Simulation summary

Within RPBE, AgNbO3 (silver niobate) in R-3c (remark: doubtful: it includes the strain energy of another functional's geometry) is found to have a formation energy of -1.38 eV per atom.
Within r²SCAN, LaYPd2Si6 in P4mm is found to have a formation energy of -0.67 eV per atom.
Within r2SCAN+D3(BJ)-ATM, Al3As2P in Cmc21 is found to have a bulk modulus of 83 GPa.
SmInO3 in P63cm was studied in r²SCAN, where its shear modulus equals 61 GPa and its Young's modulus equals 163 GPa.
AlB2-type scandium diboride was studied in GGA-PBE, where its formation energy equals -0.88 eV per atom. In experiments on ScB2 (P6/mmm), the formation enthalpy is -307 kJ/mol (298 K, solute-solvent drop calorimetry).
Within r²SCAN, TiTaRuAl in P4mm is found to have a formation energy of -0.36 eV per atom.
Ru2Ir7C in P-6m2 was studied in r²SCAN, where its volume equals 13.2 Å³ per atom.
Within HSE06+D3, Mg3Fe2O4(OH)4 in P-3m1 is found to have a largest atomic moment of 3.68 μB, a magnetisation of 0.00 T and a lead of parallel spins over the best other order of -194 meV per magnetic atom.
Within GGA-PBEsol, WTi3CN3 in P3m1 (ε_[11-20] = +1%, uniaxial) is found to have a density of states within about 0.2 eV of the Fermi level of 0.674 states/eV per atom.
Within RPBE, LaScO3 (lanthanum scandate) in P3m1 is found to have a hole mass (harmonic mean over directions) of 1.911 m_e.
Within PBE+D3(BJ), a two-dimensional (2D) nanosheet of WSTe in R3m (2-layer stack) (remark: doubtful) is found to have a surface electron affinity of 3.02 eV.
Sr2PtO3 in Immm was studied in HSE, where its calculated least direct gap equals 2.51 eV, its density equals 7.62 g/cm³ and its energy above competing phases equals -9 meV/atom.
ordered Li3MoI4.5Br1.5 in P-62m was studied in r2SCAN+D4, where its density equals 4.48 g/cm³.
Within rev-vdW-DF2, a two-dimensional (2D) nanosheet of SnF4 (tin(IV) fluoride) in I4/mmm (3-layer stack) is found to have a cleavage energy of 0.38 J/m².
Within r2SCAN+rVV10, chalcopyrite copper gallium sulfide in I-42d is found to have a magnetic moment of 0.00 μB per atom.
AlSb (aluminum antimonide) in F-43m (shear strain of +5.4% between the [001] and [110] directions) was studied in GW (G0W0 from PBE), where its calculated band gap equals 1.33 eV. Experimentally, unstrained AlSb (zincblende, F-43m) has a band gap of 1.6 eV (0 K).
ordered Cd0.5Zn0.5S in P-4m2 (biaxial ε∥ = +2.4%, (001) plane) was studied in PET-OMAD-S+D3(BJ) (machine-learned potential), where its lowest optical phonon at the zone centre (negative if imaginary) equals 68.76 cm⁻¹.
ordered W0.5Mo0.5O3 in R3 was studied in r2SCAN, of the electrons alone, at long wavelengths, where its birefringence equals 0.153 and its refractive index equals 2.356.
HfSiGeO6 in P2 was studied in GGA-PBE (remark: doubtful), where its hole mass (harmonic mean over directions) equals 2.646 m_e.
Within GGA-PBEsol, wurtzite Si0.5Ge0.5 in P63mc (biaxial ε∥ = -0.8%, (0001) plane) is found to have a bulk modulus of 86 GPa.
Within r2SCAN+rVV10, Cs2NiSnCl6 in R-3m is found to have a largest atomic moment of 1.61 μB, a magnetisation of 0.00 T and a lead of parallel spins over the best other order of -12 meV per magnetic atom.
Li2CuGe in Fm-3m was studied in r2SCAN, from the optical spectrum, where its plasma energy of the free electrons equals 7.60 eV.
Within r2SCAN+rVV10, BaPdAl in P4/nmm is found to have a density of 5.49 g/cm³, a cohesive energy of 4.06 eV/atom and a states at Fermi level of 0.62 per eV per atom.
Within r²SCAN, A15 Ta3Sn is found to have a formation energy of -0.08 eV per atom.
Within DFT-LDA, the point defect O_N (site 2 of 4) in GeSi2N4 in P21/m (substitution level 1/16) is found to have a lattice constant a of 7.700 Å, a lattice constant b of 2.970 Å, a lattice constant c of 7.764 Å, a mean distance from the doped site to its 3 nearest neighbours of 1.808 Å and a change in volume per atom of 1.265 %.
Within PW91, cubic aluminum arsenide is found to have a formation energy of -0.53 eV per atom. In the lab, it shows a formation enthalpy of -27 kcal/mol.
Within isotropic Eliashberg theory in PBEsol, LuZrRh2 in Fm-3m is found to have a superconducting temperature by isotropic Eliashberg theory of 2.4 K.
Within r2SCAN+rVV10, Eu2H3I in P-3m1 is found to have a formation energy of -1.03 eV per atom.
A sheet of α-SnO in P4/nmm (1 layer) was studied in PBE+D3, where its cleavage energy equals 0.40 J/m².
Within r2SCAN with spin-orbit coupling, antifluorite K2PtCl6 in Fm-3m is found to have a spin splitting at the conduction edge in r2SCAN of 0.000 meV, a spin splitting at the valence edge in r2SCAN of 0.000 meV, a linear coefficient of the conduction edge's spin splitting in r2SCAN of 0.00 eV Å, a linear coefficient of the valence edge's spin splitting in r2SCAN of 0.00 eV Å and a valley splitting of the valence edge in r2SCAN of 0.000 meV.
Within PET-MAD-S 1.6+D3(BJ) (machine-learned potential), a sheet of Bi5SbTe9 in Cm (1 layer) is found to have a cleavage energy of 0.33 J/m².
BaTaSe3 in P63/mmc was studied in HSEsol, where its density equals 7.20 g/cm³ and its energy above competing phases equals 19 meV/atom.